Compound	Symmetry	System	Functional	Remark	Result	observed
Co2PtTe6	P-31m	-	r²SCAN+rVV10	-	formation energy from the elements -0.26 eV per atom	-
Na2PuGeTe4	P2/m, No. 10	-	r²SCAN+rVV10	-	electron effective mass m* 7.80 m_e	-
CaMnAs	P4/nmm, No. 129	-	rVV10	-	lowest optical phonon frequency at Γ (imaginary shown as negative) 116.2 cm^-1	-
Cs2NaGaF6	Fm-3m	-	HSE06	-	lowest optical phonon frequency at Γ (imaginary shown as negative) 78.40 cm^-1	-
wurtzite cadmium selenide	P63mc, No. 186	(10-10) surface plane, outermost layer CdSe, subsurface CdSe	r²SCAN+rVV10	-	surface energy σ 0.43 J/m2	-
Sc2PdGe	P21/m	-	r2SCAN	-	reflectivity at 450 nm 42 %; reflectivity at 550 nm 52 %; reflectivity at 633 nm 54 %; reflectivity at 650 nm 55 %	-
K6Co2O7	P21/c, No. 14	(001) surface plane, outermost layer O, subsurface K and CoO	r²SCAN+U	-	magnetic moment within the atomic spheres of the uppermost O atoms 0.57 Bohr magnetons; magnetic moment within the atomic spheres of the uppermost Co atoms 2.85 Bohr magnetons	-
Ni5Si2	Cccm	neutral Ni vacancy (13-fold site), 28-atom cell	r2SCAN	-	average displacement of first-nearest-neighbor atoms away from the defect site -0.024 Å; maximum atomic displacement in the host lattice 0.128 Å	-
ordered BaSe1.5S0.5	P1, No. 1	-	HSE06+SOC	-	intrinsic Seebeck coefficient at 900 K with DOS scattering -846 uV/K	-
Re6RuOs	P-3m1	-	r2SCAN	-	calculated Eg 0.00 eV	-
C10H18Br2N4S2Sn	P-1, No. 2	uniaxially strained by -1.2% along [010]	r²SCAN+D3(BJ)	-	lattice parameter along the a axis 6.961 Å; b-axis lattice constant 7.170 Å; lattice parameter c 8.613 Å; theoretical density 2.173 g cm⁻³; mean distance to the closest neighbouring atom 1.216 Å; shortest Br–neighbor distance in the first coordination shell 2.360 Å	C10H18Br2N4S2Sn (P-1): a = 8.641, b = 7.236, c = 7.337 Å (293 K, X-ray diffraction, on the paper's own axes)
Na3CmI6	C2, No. 5	-	r²SCAN+rVV10	-	300 K effective density of valence-band states NV 3.6e+19 cm^-3; VB1–VB2 splitting in the spin channel of the VBM 0.00 eV; energy separation between the spin-up and spin-down valence-band maxima 0.22 eV	-
SnBi3	Pmmn, No. 59	-	r²SCAN+rVV10	-	reflectivity at 450 nm 83 %; reflectivity at 550 nm 82 %; reflectivity at 633 nm 80 %; reflectivity at 650 nm 80 %	-
TiRh4Al3	P4/mmm, No. 123	-	r2SCAN	-	absorption cross section per unit volume of a small sphere in water from 400 to 700 nm 9.3 μm²/μm³; absorption cross section per unit volume of a small sphere in water from 700 to 1350 nm 7.5 μm²/μm³	-
Tl2UNpS6	P21/c, No. 14	-	r²SCAN+rVV10	-	atomic volume 26.4 A^3/atom	-
ordered Ta0.5Nb0.5Mo	P4/mmm, No. 123	-	r2SCAN	-	product of resistivity and electron mean free path along the least favourable axis 7.15 ×10⁻¹⁶ Ω m²	-
LaTaN3	Cm, No. 8	for T = 600 K	r2SCAN	-	lattice thermal conductivity 3.7 W m-1 K-1; kL (no isotope scattering) 3.7 W m-1 K-1; polycrystalline lattice thermal conductivity (100 nm grain size) 2.9 W m-1 K-1; lattice component of thermal diffusivity 1.3 mm²/s; constant-volume volumetric heat capacity ρc_v 2.80 MJ/(m³ K); heat-capacity-weighted phonon–phonon linewidth in per cent of frequency 3.2	-
MnNi3Ga	C2/c	-	PET-OMat-S (machine-learned potential)	-	atomic volume 11.7 A^3/atom	-
polar orthorhombic ZrO2(100) with a Mo(100) overlayer	-	-	r²SCAN+rVV10 with HSE06 band edges	this method failed a lab check: a barrier's change between two metals on one substrate	φBn 1.49 eV; φBp 4.01 eV	-
Y8Bi3Sb3	C2, No. 5	-	r²SCAN+rVV10	-	Y 4d partial density of states at the Fermi level per eV per Y atom 0.71; Bi 6s partial density of states at the Fermi level per eV per Bi atom 0.006; Bi 6p partial density of states at the Fermi level per eV per Bi atom 0.063; Sb 5s partial density of states at the Fermi level per eV per Sb atom 0.006; Sb 5p partial density of states at the Fermi level per eV per Sb atom 0.058	-
ZnSe(110)/SrTiO3(100) interface, fit 3	-	-	r²SCAN+rVV10	-	work of separation 0.639 J/m2; shortest interatomic distance across the interface 1.94 Å; dipole-induced potential shift at the interface 2.42 eV	-
CaRuAs	P4/nmm, No. 129	-	BEEF-vdW	-	atomic volume 20.6 A^3/atom	-
W4Rh5Zn	P4/mmm, No. 123	-	r²SCAN+SOC	-	calculated Eg 0.00 eV	-
CuAuBr2Cl2	C2/c, No. 15	-	HSE06	-	calculated single-layer band gap 1.25 eV	-
Ti2Si	Pnma, No. 62	-	r2SCAN	-	atomic volume 15.2 A^3/atom	-
C14H10O6U	C2/m, No. 12	-	r²SCAN+rVV10	-	E above hull 181 meV per atom; energy of cohesion 5.59 eV per atom; theoretical density 2.60 g cm⁻³; DFT+SOC formation energy -0.615 eV per atom	-
erbium monosilicide	Cmcm, No. 63	-	Meep, on r²SCAN	-	wire-grid ER (365 nm) 32.8 dB; TM transmittance of the wire grid at 365 nm 65 %	-
low quartz (silica)	-	Cu interstitial next to Zr substituting for Si	HSE06	-	magnetic moment (q = +2) 1 Bohr magnetons; magnetic moment (q = +1) 0 Bohr magnetons	-
KAlAs2O7	P-1, No. 2	negative charge carriers (e⁻)	r²SCAN+SOC	-	max. power factor/τ (T = 300 K) 2.9 ×10¹⁰ W/(m K² s); max. power factor/τ (T = 600 K) 8.0 ×10¹⁰ W/(m K² s); max. power factor/τ (T = 900 K) 14 ×10¹⁰ W/(m K² s)	-
magnesium metagermanate	P21/m, No. 11	isolated sheet, 2L	rev-vdW-DF2	-	cleavage energy Ecl 0.38 J/m2	-
InGaAl2Sb4	R3m, No. 160	-	SevenNet-l3i5 (machine-learned potential)	-	formation energy from the elements -0.14 eV per atom	-
NH4InCl4	I41/a, No. 88	-	r²SCAN+rVV10	-	ratio of bulk to shear moduli (K/G) 2.76; speed of sound (longitudinal) 3.14 km s⁻¹; shear wave velocity 1.55 km s⁻¹; average sound speed v_avg 1.74 km s⁻¹; Debye characteristic temperature 197 K; glass limit of κ_lat 0.50 W m-1 K-1	-